- NbMo3 (space group P4/mmm, tetragonal): DFT (r2SCAN) calculated band gap 0.00 eV
- cesium hexachloroniobate(V) (space group R-3m, rhombohedral): DFT (r2SCAN) calculated band gap 2.30 eV
- ZnTe, doped with 10^19.3 cm⁻³ As, grown at 1000 °C with anion share 0.2 and 10^0 bar of hydrogen: VASP (PBEsol with hybrid band edges) log10 of the holes per cm³ 19.27, acceptor level 0.0495 eV, log10 of the solubility per cm³ 19.59, supersaturation -0.144 eV
- zinc indium sulfide (space group I-4, tetragonal): r²SCAN+rVV10 volume 23.6 Å³/atom [experimental value: ZnIn2S4 (R3m): volume = 22.90 Å³/atom (diffraction)]
- nickel hydride (space group Fm-3m, cubic): DFT (PBEsol) volume 6.2 Å³/atom
- KRuO3 (space group R-3, rhombohedral): r²SCAN+rVV10 density 4.36 g/cm³, energy above competing phases 19 meV/atom, cohesive energy 4.66 eV/atom
- rubidium tetrafluoroborate (space group I4_1/amd, tetragonal): DFT (PBE) density 2.95 g/cm³, cohesive energy 4.96 eV/atom
- 6H-silicon carbide, started as P63mc (form 2): PET-OMat-S (machine-learned potential) volume 10.5 Å³/atom [experimental value: volume = 10.36 Å³/atom (6-layer polytype, diffraction)]
- Ba3Ge2C6H3 (space group P-6m2, hexagonal): DFT (r2SCAN) formation energy -0.37 eV/atom
- ordered Sr0.75Ca0.25 (space group Pm-3m, cubic): DFT (r2SCAN) density 2.36 g/cm³, cohesive energy 1.85 eV/atom, states at Fermi level 0.81 per eV per atom
- B1 barium selenide, -3% uniaxial strain along [111]: DFT (PBEsol) (remark: without LO-TO splitting) highest zone-center phonon 111 cm-1 [experimental value: unstrained BaSe (Fm-3m): highest zone-centre phonon = 100 cm⁻¹ (infrared reflection TO mode)]
- GST124 (space group R3m, rhombohedral), two-dimensional crystal, 1 layer: vdW-DF-cx cleavage energy 0.44 J/m2
- CoNiB2 (space group Pmn21): PET-OMat-S (machine-learned potential) formation energy -0.31 eV/atom
- HgAlS2 (space group Pbam, orthorhombic): r²SCAN, of the electrons alone, at long wavelengths birefringence 0.302, refractive index 2.481
- LaYNb2O8 (space group I-4, tetragonal): DFT (r2SCAN) volume 13.2 Å³/atom
- LaY2Co2 (space group C2/m, monoclinic): DFT (PBEsol) density 6.58 g/cm³, states at Fermi level 0.97 per eV per atom